compound, symmetry, system, functional, remark, result, observed
zinc-blende AlP, -, -, PBE, -, mean atomic volume 20.9 Å3/atom, -
Sb, Cccm, -, r2SCAN+rVV10, -, formation energy per atom 0.04 eV atom⁻¹, "Sb (amorphous, IV explosive): formation enthalpy 2.54 kcal/mol (298 K)"
alpha-GeSe, Pnma, "sheet, 2 layers", LDA, -, cleavage energy Ecl 0.44 J/m^2, -
TiCl3, C2/m, -, r2SCAN+rVV10, -, mass density 2.81 g/cm3; energy above the lowest-energy combination of other phases -78 meV atom⁻¹; cohesive energy (E_coh) 4.19 eV atom⁻¹, "TiCl3 (phase not stated): density 2.68 g/cm³ (approximate), cohesive energy 3.93 eV per atom (heats of formation)"
ordered Hf0.25Zr0.75N, P-6m2, -, PET-OMAD-S (machine-learned potential), -, "elastic stiffness c44 138.9 GPa; ν_VRH 0.237; polycrystalline longitudinal sound velocity 6.852 km s⁻¹; speed of sound (shear waves, polycrystal) 4.022 km s⁻¹; Debye temperature from elastic constants 585.8 K", -
WTaGe2Si2, P4/mmm, -, PBEsol, -, "lowest zone-center optical phonon frequency (negative if imaginary) 128.1 cm⁻¹; phonon-limited in-plane resistivity ρab at room temperature 13.50 μΩ cm; ρc (phonon-limited, 300 K) 35.57 μΩ cm; λe-ph 0.210; electron MFP at room temperature 13.19 nm", -
zinc-blende HgSe, -, "(110) surface, film thickness 4.3 Å", HSE06, -, calculated band gap 1.88 eV, bulk HgSe (F-43m): band gap 0.0 eV (zero-gap material)
TlVC2, R3m, "neutral v_Tl defect, 28-site supercell", PBE, "doubtful: the moment doesn't fit the electron count, so bands are partly filled on this k-mesh", total spin magnetic moment of the cell 0.782 μ_B; maximum local spin moment 0.078 μ_B, -
NbCrN2, Pmm2, +1.2% strain applied along the [001] axis, PBEsol, -, mean atomic volume 9.4 Å3/atom, -
Na2Cu2S2Br, R-3m, -, "r2SCAN+rVV10, from the optical spectrum", -, free-carrier plasma energy 2.07 eV, -
CeY3S6, P2_1/m, -, r2SCAN, the magnetic order is undecided, magnetization M 0.10 μB/atom, -
La3Te2I2, R-3m, -, vdW-DF3-opt2, -, exfoliation energy per unit area 14.4 meV Å⁻², -
AgIn2S3Cl, Imm2, -, r2SCAN, -, formation energy per atom -0.78 eV atom⁻¹, -
NiFe, -, "(001) thin film, approximately 8 Å thick, {311} in cubic notation", PBEsol, -, lattice parameter along the a axis 2.477 angstrom; b-axis lattice constant 8.197 angstrom; mean nearest-neighbor separation 2.377 angstrom; thickness between the outermost atoms 7.135 angstrom, -
Tl2ThSnTe4, P2/c, -, r2SCAN+rVV10, -, formation energy per atom -0.76 eV atom⁻¹, -
PdBi2, I4/mmm, compare: structure, PBE, -, volume per atom (PBE) 25.49 Å3/atom; ΔEf (PBE) -0.211 eV atom⁻¹, volume 24.46 Å³/atom (diffraction)
Ti3O5F, P4/mmm, -, PBEsol, -, mass density 4.32 g/cm3; electronic DOS g(EF) 0.12 per eV per atom, -
Ba2ZrTiO6, P4/mmm, +3% biaxial strain in the (100) plane, PBEsol, doubtful, direction-averaged hole mass mh (harmonic mean) 1.312 m0, -
SrF, P4/nmm, -, vdW-DF3-opt2, -, magnetization M 0.00 μB/atom, -
orthorhombic CdP2, -, -, r2SCAN, -, effective mass of electrons 0.66 m0, -
Pr3Ni3Bi4, I-43d, -, r2SCAN, -, shear elastic modulus 30 GPa; Young's modulus E 80 GPa, -
LiB, P6_3/mmc, -, r2SCAN, -, mass density 1.36 g/cm3; energy above the lowest-energy combination of other phases 22 meV atom⁻¹; cohesive energy (E_coh) 4.10 eV atom⁻¹; electronic DOS g(EF) 0.17 per eV per atom, -
RbCdF3, Pm-3m, -, r2SCAN+rVV10, -, mass density 5.00 g/cm3; energy above the lowest-energy combination of other phases -12 meV atom⁻¹; cohesive energy (E_coh) 3.71 eV atom⁻¹, "density 4.971 g/cm³ (perovskite (cubic), 298 K, X-ray)"
Sr2CuO4, I4/mmm, -1.5% strain applied along the [001] axis, PET-OMat-S (machine-learned potential), -, mean atomic volume 13.3 Å3/atom, -